Calculated properties

Q: What does r2SCAN give for BeP$_{2}$O$_{6}$ (P2$_{1}$/c, #14)?
A: The computed minimum vertical gap between the valence and conduction bands is 7.01 eV.

Q: What does r²SCANh give for Ca$_{8}$In$_{15}$AsO$_{32}$ (R-3m, #166) (NSP calculation)?
A: The E$_{form}$ is -2.19 eV per atom.

Q: What does r2SCAN give for FeRhAs$_{4}$ (P2/m, #10)?
A: The net magnetic moment μ is 0.00 Bohr magnetons per atom.

Q: What does r2SCAN give for TaMo (Cmmm, #65)?
A: The elastic stiffness C11 is 379 GPa, the elastic stiffness C12 is 155 GPa, the elastic stiffness C13 is 176 GPa, the elastic stiffness C22 is 315 GPa, the elastic stiffness C23 is 196 GPa and the elastic stiffness C33 is 375 GPa.

Task: estimate the r²SCAN+rVV10 result for Si2Te (Cmcm) (at 600 K).
Answer: phononic part of the thermal conductivity 6.7 W/mK, phonon thermal conductivity of the isotopically pure crystal 6.9 W/mK, phonon thermal conductivity for a grain size of 100 nm 5.3 W/mK, lattice thermal diffusivity α$_{L}$ 4.4 mm²/s, ρc_v 1.54 MJ/(m³ K) and heat-capacity-weighted mean anharmonic linewidth relative to frequency (%) 1.7

Q: What does r²SCAN+SOC give for the Ba$_{2}$AgAuAs$_{2}$(11-20) surface (P-6m2, #187) (d$_{slab}$ = 9.1 Å)?
A: The surface EA is 2.84 eV.

Q: What does r2SCAN give for Sc2MgZrB4N2 (R-3m)?
A: The net magnetic moment μ is 0.00 Bohr magnetons per atom.

Task: estimate the PET-OMAD-S (machine-learned potential) result for MgGa2Se4 (P-42m).
Answer: G$_{VRH}$ 19.67 GPa, Hill-averaged Young's modulus 50.65 GPa, elastic modulus C$_{11}$ 61.05 GPa, elastic modulus C$_{12}$ 42.86 GPa, elastic modulus C$_{13}$ 26.23 GPa and elastic modulus C$_{33}$ 51.65 GPa

Q: What does r2SCAN give for La$_{6}$IrO$_{12}$ (R-3, #148) (+1% (0001) biaxial strain)?
A: The net magnetic moment μ is 0.16 Bohr magnetons per atom.

Task: estimate the r2SCAN result for Sc$_{2}$Mg$_{5}$Al (Amm2, #38).
Answer: plasma frequency 3.53 eV, root-mean-square Fermi velocity 4.15 ×10⁵ m/s, ρ$_{0}$ × λ 18.4 ×10⁻¹⁶ Ω m², lowest plasma frequency ω$_{p}$ 3.40 eV, maximum plasma frequency 3.70 eV and product of resistivity and electron mean free path along the most favourable axis 16.3 ×10⁻¹⁶ Ω m²

Task: estimate the r2SCAN result for Co$_{6}$NiPt$_{5}$ (Immm, #71).
Answer: Fermi-level DOS including spin-orbit effects 0.69 per eV per atom and cohesive energy with SOC 4.94 eV per atom

Q: What does r2SCAN give for CsTa9W4GaBi4 (Pmmm)?
A: The mean atomic volume is 22.9 Å3/atom.

Q: What does rSCAN give for Ti$_{2}$Si$_{2}$CrC$_{5}$ (P3m1, #156)?
A: The maximum local spin moment is 1.992 μ_B.

Task: estimate the r2SCAN result for ScInGaCrO$_{6}$ (R3, #146).
Answer: maximum local spin moment 2.569 μ_B

Task: estimate the PBE0-1/3 result for Li$_{3}$AsO$_{4}$ (P-43n, #218) (+1.5% (001) biaxial strain).
Answer: computed minimum vertical band gap 7.546 eV and median optical transition energy 13.94 eV

Task: estimate the r2SCAN result for Cu3Au-type HfIr$_{3}$.
Answer: elastic stiffness C11 447 GPa, elastic stiffness C12 228 GPa and elastic stiffness C44 223 GPa

Task: estimate the HSE06 + spin-orbit coupling result for p-type conduction in SrBiF$_{7}$ (P2$_{1}$/m, #11) (remark: The holes are so heavy that they may hop rather than move in bands, which the calculation assumes).
Answer: S at carrier concentration 1e+18 cm⁻³ and T = 300 K 710 uV/K, S at carrier concentration 1e+19 cm⁻³ and T = 300 K 512 uV/K, S at carrier concentration 1e+20 cm⁻³ and T = 300 K 317 uV/K and S at carrier concentration 1e+21 cm⁻³ and T = 300 K 148 uV/K

Task: estimate the r2SCAN result for hcp Sc.
Answer: α$_{V}$/3 at 300 K 9.9 ppm/K, mean α$_{L}$ (300–1000 K) 10.6 ppm/K, fully quasi-harmonic thermal expansion coefficient at 300 K 10.2 ppm/K, thermal expansivity due to electrons 0.2 ppm/K, Gruneisen constant at 300 K 1.03 and rate of pressure rise with temperature at constant volume at 300 K 1.7 MPa/K
Experiment gives it a linear thermal expansion coefficient of 10 10⁻⁶/K and a Grüneisen parameter of 1.16 (hcp (α), 298 K).

Task: estimate the r²SCAN+rVV10 result for BiClF8 (P-1).
Answer: mean atomic volume 14.4 Å3/atom
As measured, BiClF8 (P-1) has a volume of 15.43 Å³/atom (diffraction).

Q: What does r²SCAN+rVV10 give for C$_{4}$H$_{8}$Cl$_{2}$CoO$_{2}$ (C2/c, #15)?
A: The elastic stiffness C44 is 11.9 GPa, the elastic stiffness C55 is 11.9 GPa, the elastic stiffness C66 is 12.8 GPa, the elastic stiffness C15 is -0.5 GPa, the elastic stiffness C25 is 1.2 GPa and the elastic stiffness C35 is -2.9 GPa.

Task: estimate the r2SCAN result for Ca$_{2}$IrH$_{5}$ (I4mm, #107).
Answer: convex hull distance ΔE$_{hull}$ 0.0 meV per atom, cohesive energy per atom 3.59 eV per atom, crystallographic density D$_{x}$ 4.90 g/cm3 and heat of formation with spin-orbit effects included -0.720 eV per atom
Experiment gives Ca2IrH5 (fluorite-type metal lattice, Fm-3m) a density of 4.8 g/cm³.

Task: estimate the vdW-DF result for NaGa$_{4}$ (I4/mmm, #139).
Answer: density of electronic states g(E) within roughly 0.2 eV on either side of the Fermi level 0.315 states/eV per atom

Task: estimate the r²SCAN+rVV10 shifted to the HSE06 gap result for C$_{11}$H$_{15}$NO$_{7}$S$_{2}$V (P-1, #2).
Answer: E$_{onset}$ (direct absorption, α = 1/μm) 3.64 eV, computed absorption edge offset above E$_{g}$ 0.05 eV, E$_{onset}$ (direct absorption, α = 10/μm) 3.99 eV, absorption coefficient at 589 nm from direct transitions 0.00 per μm and photovoltaic efficiency limit of a 0.5 μm film from direct optical transitions 0.5 %

Task: estimate the r2SCAN result for cubic ordered Sr0.5Ca0.5Y2O4 (F-43m) ((001) biaxial strain, ε = -2.4%).
Answer: computed bandgap 4.61 eV